Measured properties

Ni6MnO8 (cubic, Fm-3m, 60 atoms per cell, powder X-ray diffraction) | experimental | unit cell volume 573 Å³
Li4NCl (R-3m, hexagonal axes, 18 atoms per cell, powder X-ray diffraction) | experimental | unit cell volume 229.2 Å³
CsCuUTe3 (Cmcm, Z = 4, single crystal, 113 K, single-crystal X-ray diffraction) | experimental | unit cell volume 817.3 Å³
NiCr2O4 (nichromite, cubic, Fd-3m, 56 atoms per cell, powder X-ray diffraction) | experimental | unit cell volume 575.6 Å³
NdGa2Ni (Cmmm, Z = 4, diffraction) | experimental | unit cell volume 304.3 Å³
MnTe (α, NiAs type, P63/mmc, 4 atoms per cell, 298 K) | experimental | unit cell volume 99.95 Å³
Ba2YBiO6 (cubic ordered perovskite, Fm-3m, 40 atoms per cell) | experimental | unit cell volume 628.9 Å³
TiCo2Si (Fm-3m, 16 atoms per cell, powder X-ray diffraction) | experimental | unit cell volume 188 Å³
CoH18CSeN7Cl2 (C2/m, Z = 4, 293 K, diffraction) | experimental | unit cell volume 1188 Å³
Dy2Hf2Mo7O28 (C2/c, Z = 4, diffraction) | experimental | unit cell volume 2566 Å³
Tl (Im-3m, 2 atoms per cell, diffraction) | experimental | unit cell volume 58.5 Å³
MoBr3 (Pmmn, Z = 4, diffraction) | experimental | unit cell volume 456.5 Å³
TlBiS2 (R-3m, hexagonal axes, Z = 3, 295 K, diffraction) | experimental | unit cell volume 319 Å³
Pd2In3 (D5_13, P-3m1, 5 atoms per cell) | experimental | unit cell volume 97.14 Å³
CeH7C2SO8 (P-1, Z = 2, 100 K, diffraction) | experimental | unit cell volume 373.9 Å³
HgSO4 (Pmn21, Z = 2, diffraction) | experimental | unit cell volume 151.1 Å³
SmN (Fm-3m, Z = 4, diffraction) | experimental | unit cell volume 128.6 Å³
Au2Bi (C15 (Cu2Mg type), Fd-3m, Z = 8) | experimental | unit cell volume 500.6 Å³
Al7FeCu2 (P4/mnc, 40 atoms per cell, diffraction) | experimental | unit cell volume 597 Å³
PrH3(CO2)3 (R3m, hexagonal axes, 39 atoms per cell, 296 K, X-ray diffraction) | experimental | unit cell volume 399.7 Å³
PrPd2P2 (I4/mmm, Z = 2, powder XRD) | experimental | unit cell volume 169.3 Å³
C6H6O4N3 (P21/c, 76 atoms per cell, 293 K, diffraction) | experimental | unit cell volume 749.5 Å³
BaCd2As2 (P-3m1, 5 atoms per cell, powder X-ray diffraction) | experimental | unit cell volume 134.4 Å³
Fe2H13C6NCl2O11 (Cc, 140 atoms per cell, 100 K, diffraction) | experimental | unit cell volume 1603 Å³
GdCo2B2 (I4/mmm, Z = 2, powder, X-ray diffraction) | experimental | unit cell volume 121.8 Å³
NbC (γ, fcc (rock-salt), Fm-3m, Z = 4) | experimental | unit cell volume 88.78 Å³
NaCoH4SO6F (P21/m, 28 atoms per cell, 298 K, diffraction) | experimental | unit cell volume 277.2 Å³
TbH2 (β (fluorite), Fm-3m, 12 atoms per cell, 300 K) | experimental | unit cell volume 144.6 Å³
C9H6O2 (P-1, Z = 2, 293 K, diffraction) | experimental | unit cell volume 361.8 Å³
BaPtP (SrSi2-type derivative, P213, 12 atoms per cell) | experimental | unit cell volume 278.8 Å³
H4C6NClO2 (P-1, 28 atoms per cell, 90 K, diffraction) | experimental | unit cell volume 309.2 Å³
Pr2NiO4 (P42/ncm, Z = 4, diffraction) | experimental | unit cell volume 366.8 Å³